First-principles data

YPtSb in F-43m / GW (G0W0 from PBE) / calculated band gap Eg 0.74 eV [measured: band gap = 0.16 eV (high-temperature resistivity)]
Ga3Al5O12 in R3 / r2SCAN / volumetric mass density 4.99 g/cm3 / E_compound − E_competing phases 13 meV per atom / atomization energy per atom 5.87 eV/atom
CaSc3NiSi5 in Pmmn / r2SCAN / heat of formation -0.76 eV/atom
MgAgBi in F-43m / PBEsol / volumetric mass density 7.762 g/cm3 / average nearest-neighbor distance ⟨dNN⟩ 2.872 angstrom / unit cell dimension a 6.634 angstrom / mean distance d_avg of the 4 nearest atoms from the Bi site 2.872 angstrom
ZrFe5 in F-43m, double counting: fixed, kelvin: 1200 / PBEsol+DMFT at 1200 K with a fixed double counting, paramagnetic / DMFT gap in the paramagnetic phase 0.0 eV / maximum persistent local moment μ_loc (one Cartesian component, paramagnetic DMFT) 2.5 μ_B / largest equal-time local moment ⟨m_z²⟩^(1/2) from dynamical mean-field theory (DMFT) 2.75 μ_B
MgMn2Bi2 in P-3m1 / r2SCAN / largest principal effective mass of holes 1.51 m_e / splitting between the top two valence bands at the VBM 0.00 eV / minimum CB to CB+1 separation ΔE_min around the CBM 0.56 eV / closest approach in energy of the top valence band to the next lower band around the VBM 0.00 eV
beta-brass (CuZn) in Pm-3m, +2% biaxial strain in the (111) plane / PBE / density of electronic states g(E) within roughly 0.2 eV on either side of the Fermi level 0.256 states/eV per atom / average Fermi velocity 13.20 10⁵ m/s / Drude plasma energy ħω_p averaged over directions 9.495 eV / intraband plasma frequency ωp (E ∥ ab) 9.474 eV / Drude plasma frequency for light polarized along c 9.537 eV / ρ0λ averaged over transport directions 7.399 10⁻¹⁶ Ω m²
B4PAsSb2 in I-42m / PBEsol / lowest zone-centre optic mode frequency (negative when imaginary) 162.3 1/cm
LuCoC2 in Amm2 / r2SCAN / volumetric mass density 9.50 g/cm3 / E_compound − E_competing phases -51 meV per atom / atomization energy per atom 6.44 eV/atom / DOS at EF 0.38 per eV per atom
LiRhH in P4/mmm / r2SCAN / volume per atom 9.2 A^3/atom
Rb2LiTc2O8 in C2 / r2SCAN / max. atomic moment 0.37 μ_B / magnetic polarization J 0.00 T / energy advantage of parallel spin alignment over the best alternative arrangement -2 meV per magnetic atom
GeP3 in R-3m, in the SnP3 lattice / LDA (VWN) / density of electronic states g(E) within roughly 0.2 eV on either side of the Fermi level 0.251 states/eV per atom
MgAl3 in Pm-3m / r2SCAN / volumetric mass density 2.54 g/cm3 / E_compound − E_competing phases 17 meV per atom / atomization energy per atom 3.12 eV/atom / DOS at EF 0.34 per eV per atom
Ga2AlNAs2 in Cm / PET-OMat-S (machine-learned potential) / polycrystalline shear modulus in the Voigt-Reuss-Hill approximation 50.12 GPa / Hill-averaged Young's modulus 124.6 GPa / ν (Hill average) 0.242 / polycrystalline longitudinal sound velocity 5.513 km/s / polycrystalline transverse sound velocity 3.215 km/s / elastic Debye temperature θD 398.9 K
CaBe2Sb2 in P-3m1 / r2SCAN+D3(BJ) / me* 0.33 m_e
ZrPS in Immm / PBE / heat of formation -1.31 eV/atom
HfMnSi in P-62m / r2SCAN / heat of formation -0.72 eV/atom
Fe6RuBe2 in R-3 / r2SCAN / volume per atom 11.2 A^3/atom
rock-salt SrS, (111) biaxial strain, ε = +1.5% / PBEsol / calculated band gap Eg 2.26 eV [measured: unstrained SrS (Fm-3m): band gap = 4.1 eV]
Tl3BrCl2 in P-3m1 / r2SCAN+rVV10 / heat of formation -1.12 eV/atom
ThNI in R-3m / HSE06+D3 / calculated minimum vertical gap between the valence and conduction bands 2.84 eV / volumetric mass density 8.25 g/cm3
AuAg2In in P-3m1 / r2SCAN / heat of formation 0.01 eV/atom
KIF6 in Fm-3m / PBE / volume per atom 26.1 A^3/atom
(0 1 0)-oriented Ba5NiPd3Cu surface in Cmc2_1, nonmagnetic calculation / r2SCAN / γ_surf 0.27 J/m2